Q: What does r2SCAN+rVV10 give for C$_{14}$H$_8$Ag$_2$N$_8$ [#2]?
A: The distance to the convex hull is 308 meV atom⁻¹, the cohesive energy per atom is 5.19 eV/atom and the ρ is 2.42 g/cc.

Q: What does GGA-PBEsol give for Ru$_6$CuRhAl$_{16}$ [#12] (+3% biaxial strain in the (001) plane)?
A: The atomic volume is 14.2 Å³/atom.

Q: What does r²SCAN give for CdVO$_3$Cl [#62]?
A: The single-crystal elastic constant C44 is 28.4 GPa, the single-crystal elastic constant C55 is 29.7 GPa and the single-crystal elastic constant C66 is 17.8 GPa.

Task: estimate the r²SCAN result for PrTmS$_3$ [#11].
Answer: single-crystal elastic constant C46 -3.1 GPa

Q: What does r²SCAN give for a neutral Zn monovacancy ($\mathrm{V_{Zn}}$) in EuZn$_5$ [#191] (site 2c at 1/3 2/3 0, Zn-rich)?
A: The defect formation energy without geometry optimisation is 0.98 eV and the Δμ$_{tot}$ is 0.1 μB.

Q: What does r²SCAN give for a (100)-oriented surface of Y$_3$C$_4$ [#128] (outermost layer Y$_3$C$_3$, subsurface 2 C, Y$_3$C$_3$, Y$_3$C$_4$, Y$_3$C$_3$, 2 C, Y$_3$C$_3$, Y$_3$C$_3$, 2 C, Y$_3$C$_3$, Y$_3$C$_4$, Y$_3$C$_3$, 2 C, Y$_3$C$_3$ and 2 Y)?
A: The γ$_{surf}$ is 1.41 J/m2.

Task: estimate the r2SCAN shifted to the HSE06 gap result for MgZnSeS [P3m1].
Answer: absorption threshold for vertical transitions at α = 1 μm⁻¹ 3.12 eV, calculated absorption threshold measured from the band-gap energy 0.03 eV, absorption threshold for vertical transitions at α = 10 μm⁻¹ 4.09 eV, direct optical absorption coefficient α at λ = 589 nm 0.00 per μm and photovoltaic efficiency limit of a 0.5 μm film from direct optical transitions 3.3 %

Task: estimate the r2SCAN with HSE06 band edges result for O vacancy in KBePO4 [Pna21] (site 4a at 0.01 0.59 0.01, in the growth that favours it most) (remark: further charges may be stable; From another starting structure this defect rearranged the whole cell, so a lower form exists, its energies are upper limits, and its levels may be wrong).
Answer: defect formation energy at mid-gap 1.26 eV

Task: estimate the revPBE result for Ag2VI3O11 [Pbca].
Answer: calculated direct band gap 1.31 eV

Task: estimate the r²SCAN result for La$_2$Rh$_4$AgSb$_3$ [#115].
Answer: density of states within about 0.4 eV of the Fermi energy 0.580 states/eV per atom

Q: What does r²SCAN give for Y$_3$Pt$_4$Al$_7$ [#12]?
A: The average partial charge on yttrium by Bader partitioning is 1.72 e, the average partial charge on platinum by Bader partitioning is -3.60 e and the average partial charge on aluminum by Bader partitioning is 1.32 e.

Task: estimate the HSE result for Ag$_2$Sc$_2$SnS$_6$ [#12].
Answer: ion-clamped dielectric constant 6.91, index of refraction (n) 2.63, refractive index anisotropy (Δn) 0.178, normal-incidence reflectivity from ε$_∞$ 0.201 and electronic polarisability 37.3 Å³ per formula unit

Q: What does r2SCAN+rVV10 give for Fe$_2$RhSe$_4$ [#12]?
A: The ρλ figure of merit along the worst transport axis is 74.4 ×10⁻¹⁶ Ω m².

Task: estimate the r2SCAN+rVV10 result for NaTlGaBr$_3$ [#11].
Answer: principal component of the electric field gradient at the gallium site 3.50 ×10²¹ V/m², EFG asymmetry (Ga) 0.88, absolute value of eQV_zz/h at the gallium nucleus 14.5 MHz and position of the highest-frequency peak in the gallium NQR spectrum 8.12 MHz

Q: What does r2SCAN+D3(BJ) give for trigonal Zr2SSeTe2 [P3m1, #156] (uniaxial [11-20] strain of +1.6%, laterally clamped)?
A: The lowest optical phonon frequency at Γ (imaginary shown as negative) is 19.89 cm^-1.

Q: What does HSE06 + SOC give for holes in CaSnTeO$_6$ [#163] (remark: The holes are so heavy that they may hop rather than move in bands, which the calculation assumes)?
A: The peak τ-scaled power factor σS²/τ at 300 K is 11 ×10¹⁰ W/(m K² s).

Q: What does HSE give for SiO$_2$ [#182]?
A: The calculated direct band gap is 7.36 eV and the calculated band gap in the presence of spin-orbit coupling is 7.32 eV.
In the lab, SiO2 (P42/mnm) shows an optical gap of 8.75 eV (single crystal, 290 K, optical absorption threshold). In the lab, SiO2 (amorphous, fused silica) shows a band gap of 9.0 eV (298 K).

Q: What does r²SCAN give for inverse Heusler TiFe$_2$Co?
A: The magnetic moment per atom is 1.27 Bohr magnetons per atom.

Task: estimate the r²SCAN result for YS$_2$ [#12] (at 300 K).
Answer: a-axis lattice thermal conductivity 9.2 W m⁻¹ K⁻¹, LTC along the b-axis 7.5 W m⁻¹ K⁻¹ and κ$_{ph}$ ∥ c 7.9 W m⁻¹ K⁻¹

Task: estimate the HSE result for an O monovacancy ($\mathrm{v_{O}}$) in Ca$_2$VO$_4$Cl [#57] (site 8e at 0.46 0.23 0.62) (remark: further charges may be stable).
Answer: E(+1/+2) - E$_{VBM}$ 2.43 eV, E$_{CBM}$ - E(+1/+2) 2.50 eV, E(0/+1) - E$_{VBM}$ 3.35 eV and E$_{CBM}$ - E(0/+1) 1.58 eV

Q: What does r²SCAN give for amorphous Sc0.6Hf0.4O1.7 on GaN (remark: a learned potential made the glass)?
A: The gate dielectric density is 5.95 g/cc and the high-frequency dielectric constant of the insulator is 4.08.

Q: What does r²SCAN give for W$_2$Ge [#51]?
A: The atomic volume is 18.4 Å³/atom.

Task: estimate the r2SCAN+SOC result for LaRuIrGa$_2$ [#119].
Answer: heat of formation -0.67 eV/atom

Task: estimate the GGA-PBEsol result for YGa [#63].
Answer: density of states within about 0.2 eV of the Fermi energy 0.857 states/eV per atom and mean magnitude of the group velocity on the Fermi surface 2.978 10⁵ m/s

Q: What does r2SCAN+U give for RbCeCoO$_4$ [#11]?
A: The distance to the convex hull is 134 meV atom⁻¹ and the ρ is 4.90 g/cc.

Q: What does r²SCAN give for ScHfMo$_3$C$_5$ [#31]?
A: The bulk modulus B$_0$ is 294 GPa.

Q: What does r2SCAN+U+rVV10 give for Tutton salt K$_2$Cu(SO$_4$)$_2$·6H$_2$O?
A: The ρ is 2.34 g/cc and the E$_{hull}$ (compound itself excluded from the hull) is -3 meV atom⁻¹.
Measurements on K2Cu(SO4)2·6H2O (P21/c) find a density of 2.22 g/cm³ (298 K).

Task: estimate the r²SCAN result for YAg$_3$Al [#11].
Answer: real relative permittivity (n² − k²) at 633 nm -11 and imaginary part of the relative permittivity at 633 nm 15

Task: estimate the r2SCAN+rVV10 result for a randomly mixed alloy of HgS$_{0.114}$Te$_{0.886}$ [#216].
Answer: mixing enthalpy 7.7 meV atom⁻¹, interaction parameter Ω 0.153 eV per shared site, ρ 7.86 g/cc and departure of the cell volume from Vegard's law (positive if larger) -0.2 %

Q: What does GGA-PBEsol give for Sc$_3$Hf$_2$AlRh$_6$ [#71] (-3.6% biaxial strain in the (010) plane)?
A: The atomic volume is 15.8 Å³/atom.

Q: What does r²SCAN give for Ca2Pt5Ga4 [Fmmm]?
A: The absorption cross section per unit volume of a small sphere in water from 400 to 700 nm is 21 μm²/μm³ and the absorption cross section per unit volume of a small sphere in water from 700 to 1350 nm is 4.4 μm²/μm³.

Task: estimate the r2SCAN+rVV10 result for C$_{13}$H$_9$ClOS [#4].
Answer: d$_{NN}$(C–H) 1.08 Å, d$_{NN}$(C–O) 1.24 Å, nearest-neighbour C–C distance 1.35 Å, d$_{NN}$(C–S) 1.70 Å and d$_{NN}$(C–Cl) 1.74 Å